Compound	Symmetry	System	Functional	Mean atomic volume [Å³/atom]	observed
Ge9C	R3m, #160	-	r²SCAN	20.7	-
Sc2Ag2Cu2MgIn	P-4m2	-	PET-MAD-S 1.6 (machine-learned potential)	17.7	-
Ti4Zn3Ga	Pmmm, #47	-	r²SCAN	15.4	-
PrRu2P2	I4/mmm, #139	-	r²SCAN	17.3	-
Mg2Ti2Ir2InAl	P-4m2, #115	under biaxial strain of +0.5% in the (001) plane	MACE-MPA-0 (machine-learned potential)	16.1	-
P2Te2O9	Cc	-	r²SCAN	13.2	volume 13.21 Å³/atom (298 K, diffraction)
YFe2SiP	I4mm	-	TM	13.9	-
Sc3Mg3In2	Pm, #6	-	r²SCAN+rVV10	22.0	-
SrAuIn6	P4/mmm, #123	-	r²SCAN	26.9	-
LaAl2Ge2	P-3m1, #164	-	r²SCAN	22.5	volume 22.43 Å³/atom (diffraction)
MnFeAs4	P2/m, #10	-	r²SCAN	16.6	-
Y2ScPt6Pd3	C2/m	-0.75% biaxial strain in the (010) plane	GGA-PBEsol	16.2	-
Hf3SSe3Te2	Cm	-	rev-vdW-DF2	26.3	-
LiTlBa2Mg4W2O8(PO4)4	C2, #5	-	r²SCAN	12.5	-
LiEu4(CN2)3I3	P6_3/mmc, #194	-	r²SCAN	19.7	volume 19.74 Å³/atom (293 K, diffraction)
LiSrAsO4	Pna2_1, #33	-	r²SCAN	14.0	-
ZrZn5	P2/m	-	HSE06	16.2	-
CaSnRuO6	P-31c	-	r²SCAN	13.1	-
NaLa2USe6	R3	-	r²SCAN+rVV10	30.4	-
Ga4N2PAs	P3m1	-	MACE-MPA-0 (machine-learned potential)	16.7	-
ordered Cd0.5Zn0.5Te	Pmm2, #25	-	bond-order (force field)	30.6	-
LiBe4H4(BH4)5	I-4	-	r²SCAN	10.0	-
Mn3Cr2Te8	P-3m1, #164	-	r²SCAN+rVV10	26.1	-
HfZr2S2Se4	P3m1, #156	P = 3 GPa	MACE-MPA-0+D3(BJ) (machine-learned potential)	22.0	-
Y3ScO6	R3, #146	ε_[0001] = +0.8%, uniaxial	PET-OMAD-S (machine-learned potential)	13.6	-
RbAg2ICl6	P1	-	r²SCAN+rVV10	28.1	-
NbNi3	P2_1/m, #11	-	SevenNet-0 (machine-learned potential)	12.4	NbNi3 (Pmmn): volume 12.44 Å³/atom (diffraction)
Ni2CuAgC8N8	Amm2, #38	-	PET-OMat-S+D3(BJ) (machine-learned potential)	15.6	-
CoGa2Br6Cl2	C2/m, #12	-	r²SCAN+U+rVV10	29.1	-
LaMo2O6	P2_1, #4	-	r²SCAN+U	14.0	-
Ta3Fe8In	P3m1, #156	-	r²SCAN	13.6	-
C7H6AgN5	P2_1/c, #14	-	r²SCAN+rVV10	9.8	-